Within hybrid DFT (HSE06), SrCeCu2O4 in P2/m (temperature: 300, grain: 50) is found to have a κ$_{L}$,c (300 K, BTE, HSE06) of 16.69 W/(m·K) and a proportion of κ$_{lat}$ remaining with grain-boundary scattering in 50 nm grains at 300 K (HSE06 hybrid functional) of 40 %.

monoclinic indium molybdenum oxide (InMoO) in P2/m was studied in DFT (r2SCAN), where its formation energy from the elements equals -1.00 eV/atom.

Within DFT (r2SCAN), tetragonal intermetallic Ti$_{4}$CrGa$_{3}$ in I4/mmm is found to have a small-sphere absorption in water over the 400–700 nm range of 11 μm²/μm³ and a small-sphere absorption in water over the 700–1350 nm range of 3.1 μm²/μm³.

The (100) face of tetragonal magnesium boride (Mg$_{2}$B$_{25}$) in P-4n2 (terminated by 2 B over 2 B and B) was studied in DFT (r2SCAN), where its workfunction equals 4.90 eV.

Within r²SCAN+rVV10, C8H4N2O2 in P21/c is found to have a volume of 9.7 A^3/atom. In experiments on it, the volume is 10.21 Å³/atom (173 K, diffraction).

V on Al's site in AgAlSiSe4 in I-4 was studied in DD-RSH-CAM, where its ε(0/-) − E$_{v}$ equals 1.55 eV and its E$_{c}$ − ε(0/-) equals 1.90 eV.

Within r²SCAN+rVV10, the (110) surface of zinc-blende GaSb in F-43m (ending in GaSb over GaSb) is found to have a direction-averaged surface stress (tensile positive) of 0.5 N/m.

hexagonal intermetallic Nb$_{2}$Cu$_{3}$Zn in P6$_{3}$/mmc was studied in DFT (r2SCAN), where its magnitude of e²qQ/h at the Cu site equals 7.67 MHz, its highest ν$_{NQR}$(Cu) equals 4.23 MHz, its V$_{zz}$ at the Zn nucleus equals 1.11 ×10²¹ V/m², its EFG asymmetry parameter η at the Zn site equals 0.00, its magnitude of e²qQ/h at the Zn site equals 3.26 MHz and its highest ν$_{NQR}$(Zn) equals 0.979 MHz.

Within r²SCAN+U, the (100) face of monoclinic aluminum vanadium oxide (Al$_{3}$VO$_{6}$) in Pc is found to have a γ$_{surf}$ of 1.64 J/m^2.

trigonal calcium tantalum oxide (Ca$_{4}$Ta$_{2}$O$_{9}$) in P-3c1 was studied in r²SCAN, at 300 K with vibrations, where its equilibrium volume at 300 K (r2SCAN + phonons) equals 13.60 A^3/atom.

Within DFT (r2SCAN), orthorhombic intermetallic TiMo$_{2}$ in Cmmm is found to have a shear elastic modulus of 45 GPa and an E-modulus of 125 GPa.

Within hybrid DFT (HSE06), the (110) face of tetragonal intermetallic Ta$_{2}$MnFe in P4/mmm (4.3 Å thin film) is found to have a theoretical band gap E$_{g}$ of 0.00 eV.

rhombohedral magnesium manganese fluoride (MgMnF$_{6}$) in R-3 was studied in hybrid DFT (HSE06), where its theoretical band gap E$_{g}$ equals 5.19 eV.

antiperovskite La$_{3}$InN in Pm-3m was studied in r²SCAN+rVV10, where its real part ε$_{1}$ of the complex permittivity for 633 nm light equals -4.6 and its imaginary dielectric function ε$_{2}$(633 nm) equals 18.

rhombohedral copper zinc telluride (CuZnTe$_{2}$) in R3m was studied in r²SCAN+rVV10, where its Fermi-level DOS projected onto Cu 3d orbitals (per eV per Cu atom) equals 0.40, its Fermi-level DOS projected onto Zn 3d orbitals (per eV per Zn atom) equals 0.018, its Fermi-level DOS projected onto Te 5s orbitals (per eV per Te atom) equals 0.009 and its Fermi-level DOS projected onto Te 5p orbitals (per eV per Te atom) equals 0.63.

Within r²SCAN shifted to the HSE06 gap, orthorhombic Sr(BF$_{4}$)Br in Pmn2$_{1}$ is found to have a long-wavelength limit of the optical refractive index n$_{∞}$ of 1.60, an electronic dielectric constant of 2.56, an index of refraction at 589 nm of 1.62, a long-wavelength birefringence of 0.026, a birefringence at 589 nm of 0.029 and a V-number of 52.

Ti5Al2CN2 in R-3m was studied in DFT (r2SCAN), where its formation energy from the elements equals -1.22 eV/atom.

monoclinic Y$_{2}$GeTe$_{4}$ in C2/m was studied in r²SCAN+rVV10, where its u$_{rms}$(Te) along a at 298 K equals 0.111 Å, its rms displacement of Te along the b axis at 298 K equals 0.107 Å and its Te c-axis RMS displacement at 298 K equals 0.108 Å.

Within r²SCAN shifted to the HSE06 gap, rhombohedral tin tantalum vanadium oxide (SnTaV$_{3}$O$_{12}$) in R3c is found to have a long-wavelength limit of the optical refractive index n$_{∞}$ of 1.94, an electronic dielectric constant of 3.75, an index of refraction at 589 nm of 2.01, a long-wavelength birefringence of 0.002, a birefringence at 589 nm of 0.003 and a V-number of 19.

monoclinic copper magnesium indium sulfide (Cu$_{2}$MgIn$_{2}$S$_{5}$) in Cm was studied in DFT (r2SCAN), where its stiffness coefficient c$_{44}$ equals 32.2 GPa, its stiffness coefficient c$_{55}$ equals 31.9 GPa, its stiffness coefficient c$_{66}$ equals 15.9 GPa, its stiffness coefficient c$_{15}$ equals -3.4 GPa, its stiffness coefficient c$_{25}$ equals -6.1 GPa and its stiffness coefficient c$_{35}$ equals 10.6 GPa.

Within DFT (r2SCAN), monoclinic lanthanum hafnium zirconium oxide (La$_{2}$HfZrO$_{7}$) in Cm (P = 5 GPa) is found to have a lowest optical-branch frequency at the BZ center (negative for an imaginary mode) of 99.91 cm-1, an average high-frequency dielectric constant of 4.808 and a directionally averaged long-wavelength refractive index of 2.193.

PtRhS4 in C2/m was studied in r²SCAN+rVV10, where its Pt 5d orbital occupancy per atom equals 8.2, its normalized first moment of the occupied Pt 5d projected density of states about E$_{F}$ equals -4.22 eV, its Rh 4d orbital occupancy per atom equals 7.8, its normalized first moment of the occupied Rh 4d projected density of states about E$_{F}$ equals -2.72 eV, its S 3p orbital occupancy per atom equals 4.3 and its normalized first moment of the occupied S 3p projected density of states about E$_{F}$ equals -3.63 eV.

Within DFT (r2SCAN), orthorhombic calcium tin germanide (Ca$_{6}$SnGe$_{2}$) in Immm is found to have a Ge 4p orbital occupancy per atom of 4.1 and a normalized first moment of the occupied Ge 4p projected density of states about E$_{F}$ of -1.99 eV.

rhombohedral silver bismuth aluminum sulfide (Ag$_{3}$Bi$_{3}$AlS$_{8}$) in R-3m was studied in DFT (r2SCAN), where its V$_{zz}$ at the Al nucleus equals -0.15 ×10²¹ V/m², its EFG asymmetry parameter η at the Al site equals 0.00, its magnitude of e²qQ/h at the Al site equals 0.538 MHz and its highest ν$_{NQR}$(Al) equals 0.161 MHz.

ScPt5Sb in P4/mmm was studied in hybrid DFT (HSE06), where its theoretical band gap including spin-orbit coupling equals 0.00 eV.

Within DFT (r2SCAN), orthorhombic intermetallic BaLaNi$_{2}$ in Amm2 is found to have a Fermi-level DOS projected onto Ba 5d orbitals (per eV per Ba atom) of 0.83, a Fermi-level DOS projected onto La 5d orbitals (per eV per La atom) of 1.07, a Fermi-level DOS projected onto La 4f orbitals (per eV per La atom) of 0.078 and a Fermi-level DOS projected onto Ni 3d orbitals (per eV per Ni atom) of 0.60.

Within hybrid DFT (HSE06), tetragonal intermetallic Ni$_{2}$AuCd in P4/mmm (under uniaxial strain of +0.5% in the [100] direction) (remark: without LO-TO splitting) is found to have a highest phonon wavenumber at q = 0 (without LO–TO splitting) of 217 cm-1.

the ScRu/InAs(110) interface was studied in DFT (r2SCAN), where its interface energy E$_{int}$ equals -0.61 J/m^2.

Within DFT (r2SCAN), monoclinic Be$_{2}$Si$_{2}$As$_{3}$P in C2 is found to have a calculated density of 3.73 g/cm^3, an energy relative to competing phases of 4 meV per atom and a cohesion energy of 3.94 eV/atom.

Within r²SCAN+rVV10 shifted to the HSE06 gap, monoclinic MgGa$_{2}$TeSe$_{6}$ in C2/c is found to have a 589 nm refractive index along an indicatrix axis inclined at 28° to a of 3.71, a refractive index for 589 nm light polarised parallel to the b-axis of 3.75 and a refractive index at 13° from [001] at a wavelength of 589 nm of 4.16.

monoclinic intermetallic Rh$_{4}$IrPtCu$_{6}$ in Cm was studied in DFT (PBEsol), where its bulk modulus K equals 227 GPa.

triclinic intermetallic Ni$_{8}$RuPt$_{2}$ in P-1 was studied in DFT (r2SCAN), where its theoretical band gap E$_{g}$ equals 0.00 eV.